crystal, symmetry, system, experimental value, method, formation enthalpy [eV atom⁻¹]
cubic Laves phase GdIr2, -, -, "formation enthalpy = -210 kJ/mol (powder, direct synthesis calorimetry)", r²SCAN+rVV10, -0.8
TaRu4Zn3, P4/mmm, no spin, -, r2SCAN meta-GGA, -0.1